Calculated properties

Within r2SCAN, YbIrIn5 [P4/mmm] is found to have a net magnetic moment μ of 0.00 μ_B/atom.
Within r2SCAN, rhombohedral scandium orthoaluminate (ScAlO3) [R3m, no. 160] is found to have a theoretical min. direct gap of 4.96 eV.
tetragonal ordered Cd0.5Zn0.5S [P-4m2, no. 115] was studied in PBEsol, where its lattice parameter a equals 3.934 Å, its cell length c equals 11.33 Å, its mass density equals 4.583 g/cm^3 and its average nearest-neighbour interatomic distance equals 2.404 Å.
TlAlSBr2 [P21] was studied in r2SCAN+rVV10, where its formation energy equals -1.13 eV/atom.
Within r2SCAN+rVV10, cubic thallium hexachlorostannate (Tl2SnCl6) [Fm-3m, no. 225] is found to have a theoretical min. direct gap of 2.84 eV.
Within r2SCAN, orthorhombic LiC [Immm, no. 71] (biaxial ε∥ = -0.8%, (001) plane) is found to have a theoretical min. direct gap of 3.723 eV.
NbO2I [P21/m] was studied in r2SCAN, where its ε∞ equals 6.34.
Within PBEsol, rock-salt NaF [Fm-3m] (at 1.5 GPa) is found to have a cell volume per atom of 12.1 Å³ per atom. Measurements on NaF (Fm-3m) at ambient pressure find a volume of 12.44 Å³/atom (303 K, diffraction).
Within PBE+D3(BJ), a sheet of monoclinic Bi2SeS2 [Pm, no. 6] (layer number N = 1) is found to have an energy of cleavage of 0.36 J/m2.
Within PBE, hexagonal tetratantalum hafnium pentacarbide (HfTa4C5) [P6_3/mmc, no. 194] is found to have a mass density of 13.82 g/cm^3, a formation energy with respect to competing phases of 24 meV/atom, an energy of cohesion of 8.48 eV/atom and a DOS at the Fermi level of 0.24 per eV per atom.
Within LDA, a sheet of ScAgP2S6 [P-31c] (1 layer) is found to have a surface ionisation energy of 6.07 eV.
hexagonal SrPtSb [P-6m2, no. 187] was studied in r2SCAN, where its minimum plasma frequency over polarization directions equals 2.85 eV, its α_sol (flat surface) equals 51 % and its daylight transmittance at a film thickness of 200 nm equals 0.0 %.
rhombohedral RbPt2S3 [R-3m, no. 166] was studied in r2SCAN, where its mass density equals 6.47 g/cm^3, its formation energy with respect to competing phases equals -66 meV/atom and its energy of cohesion equals 4.30 eV/atom.
orthorhombic LiBiO2 [Ibam, no. 72] was studied in PBE, where its theoretical bandgap energy equals 2.15 eV.
tetragonal Rb2Cu2TiS4 [P4_2/mcm, no. 132] was studied in r2SCAN+rVV10, where its theoretical min. direct gap equals 2.05 eV.
Within r2SCAN, orthorhombic IrPS [Pmn2_1, no. 31] (temperature: 300) is found to have a four-phonon (4ph) share of scattering among the phonons responsible for heat transport at 300 K from the Peierls–Boltzmann equation in r2SCAN of 2 % and a Λ at κ_cum/κL = 0.5 (r2SCAN phonon BTE, 300 K) of 220.4 nm.